- Ge(TeO3)2 (P21/c), germanium-site antimony: r2SCAN with HSE06 band edges transition level above valence band (+1/-1) 3.97 eV, transition level below conduction band (+1/-1) 1.41 eV
- Sr2Sn (Fm-3m), at 2 GPa: PET-MAD-S 1.6 (machine-learned potential) volume 39.9 Å³ per atom [experimental value: Sr2Sn (Pnma) at ambient pressure: volume = 37.95 Å³/atom (diffraction)]
- (110)-oriented RhCoNiAl3 surface (P4mm), 8.2 Å film: BEEF-vdW work function 4.96 eV
- BaIn2Se2S2 (Cccm): r2SCAN+rVV10 bulk modulus 33 GPa